DFT results

According to r2SCAN meta-GGA, the orthorhombic CoP (011) surface (P termination above Co) has a work function of 5.23 eV.

At the r2SCAN meta-GGA level, rhombohedral Pt2AgAu (R-3m, no. 166) shows a real part ε1 of the complex permittivity for 633 nm light of -9.3 and an imaginary dielectric function ε2(633 nm) of 17.

At the MACE-MPA-0 (machine-learned potential) level, Ti2Nb2Ge3 (R-3m) (remark: doubtful: it relaxed to a cell whose proportions differ from the given one's by over 8%) shows an average volume per atom of 17.8 Å³/atom.

According to r2SCAN meta-GGA, the trigonal Ba2LaFe3O9 (10-11) surface (P-3m1, no. 164) (FeO2 termination above LaO, FeO2 and BaO) has a work function of 4.35 eV.

According to r2SCAN meta-GGA, orthorhombic Sc3Ag4Ge2Si2 (Immm, no. 71) (remark: metallic, and in good metals electrons carry most of the heat) has a K/G of 1.96, a vl of 5.27 km/s, a sound velocity vT (shear mode) of 2.90 km/s, an average acoustic velocity of 3.24 km/s, a θ_Debye of 368 K and a minimum phonon thermal conductivity of 0.90 W/(m K).

In experiments on TaB2 (P6/mmm), the volume is 8.98 Å³/atom (diffraction). At the DFT (PBEsol) level, AlB2-type TaB2 shows an average volume per atom of 9.1 Å³/atom.

According to r2SCAN meta-GGA, monoclinic MnRuP4 (P2/m, no. 10) has an electronic density of states near the Fermi level (within about 0.4 eV) of 0.266 states/eV per atom, a spin polarisation of the electronic states near the Fermi level of -81.54 % and a maximum spin magnetic moment on a single atom of 1.245 Bohr magnetons.

According to r²SCAN+rVV10 with HSE06 band edges, a native Te interstitial (Te_i) in orthorhombic Hg2BeTe3 (Cmc21, no. 36) (at the chemical potential limit most favorable to the defect) has a ΔEf(q = +2) with the Fermi energy at the VBM of 1.71 eV, a ΔEf(q = +1) with the Fermi energy at the VBM of 1.77 eV, a ΔEf(q = 0) with the Fermi energy at the VBM of 1.93 eV, a ΔEf(q = -1) with the Fermi energy at the VBM of 3.88 eV and a ΔEf(q = -2) with the Fermi energy at the VBM of 4.79 eV.